Computed values

r2SCAN+rVV10 predicts that ZnCu$_{2}$MgO$_{4}$ in #25 (at the lattice parameters of MgSn$_{2}$ZnO$_{4}$) has a DOS near E$_{F}$ (about ±0.2 eV) of 0.095 states/eV per atom, a spin polarization P close to the Fermi level of -2.60 % and a maximum site-projected spin moment of 0.654 μB.

DFT-r2SCAN predicts that Ru$_{4}$NbHfTi$_{2}$ in #123 has a bulk resistivity at room temperature of 14.3 μΩ·cm.

r2SCAN+rVV10 predicts that AlTeI in #12 has a V$_{zz}$ at the I nucleus of 51.5 ×10²¹ V/m², a (V$_{xx}$ − V$_{yy}$)/V$_{zz}$ at the I site of 0.12, a magnitude of the I quadrupole coupling constant of 857 MHz and a highest zero-field quadrupole resonance frequency of the I nuclei of 256 MHz.

DFT-r2SCAN predicts that LiNdSn2O6 in Pmc21 (remark: 4f moments left out) has a magnetization M of 0.00 μ_B/atom.

LAK predicts that a neutral W vacancy (next to 3 S and 3 Se) in a sheet of SnW$_{2}$S$_{4}$Se$_{2}$ (27-atom supercell) (remark: doubtful) has an electron affinity (EA) of 5.08 eV.

r2SCAN+DMFT at 600 K with a fixed double counting, paramagnetic predicts that ZnRu$_{16}$V$_{5}$Ta$_{3}$Si$_{7}$ in #119 (double counting: fixed, bands: r2scan, kelvin: 600) has a DMFT gap in the paramagnetic phase of 0.0 eV, a max. long-lived local moment m$_{z}$ (DMFT, PM phase) of 0.92 μB and a largest DMFT instantaneous local moment m$_{inst}$ along the spin quantisation axis of 1.96 μB.

DFT-PBEsol gives CsYBiH in P3m1 a Voigt–Reuss–Hill shear modulus of 5.58 GPa, a VRH Young's modulus of 14.96 GPa, an elastic stiffness coefficient c$_{11}$ of 29.75 GPa, an elastic stiffness coefficient c$_{12}$ of 18.72 GPa and an elastic stiffness coefficient c$_{13}$ of 11.70 GPa.

r2SCAN+rVV10 gives Cs2Ce2PuS6 in C2/m a mean Bader basin volume V$_{Bader}$ of Cs of 38.3 Å³, a mean Bader basin volume V$_{Bader}$ of Ce of 19.6 Å³, a mean Bader basin volume V$_{Bader}$ of Pu of 20.5 Å³ and a mean Bader basin volume V$_{Bader}$ of S of 34.0 Å³.

DFT-r2SCAN gives IrMn$_{3}$Sc$_{2}$ in #194 an average spin moment per Mn atom including induced moments of 2.69 μB.

DFT-HSE06 predicts that Bi-site Pb in bismuth scandate (BiScO$_{3}$) in #161 has a transition level ε(1+/1-) measured from the VBM of 1.23 eV and a transition level ε(1+/1-) measured down from the CBM of 3.06 eV.

PET-OMAD-S (machine-learned potential) gives Li2Pb2S3 in C2/m a heat of formation of -0.87 eV/atom.

DFT (LDA) predicts that NpOI in #129 has a maximum site-projected spin moment of 3.625 μB.

r2SCAN+rVV10 gives VTcSe4 in Cm a mean Bader basin volume V$_{Bader}$ of V of 9.1 Å³, a mean Bader basin volume V$_{Bader}$ of Tc of 14.2 Å³ and a mean Bader basin volume V$_{Bader}$ of Se of 24.6 Å³.

r2SCAN with HSE06's shift gives Ge$_{0.3}$As$_{0.11}$Se$_{0.52}$S$_{0.07}$ glass (remark: a learned potential made the glass) a refractive index (1550 nm) of 2.638.

r2SCAN+rVV10 predicts that cubic AlAs(110) on an anti-K2NiF4-type Ca$_{4}$Bi$_{2}$O(001) substrate has a separation work of 0.43 J/m^2, a minimum interfacial distance of 2.89 Å and an interface dipole of 0.82 eV.

When CdIn2Se4 (P-42m) is measured, the band gap is 1.55 eV (photocurrent spectral response in a photoelectrochemical cell). When CdIn2Se4 (pseudocubic, P-42m) is measured, the smallest direct gap is 1.72 eV (300 K, optical). DFT-HSE06 gives cadmium indium selenide (CdIn$_{2}$Se$_{4}$) in #121 a calculated minimum direct energy gap of 1.66 eV and a calculated electronic band gap E$_{g}$ with SOC included of 1.52 eV.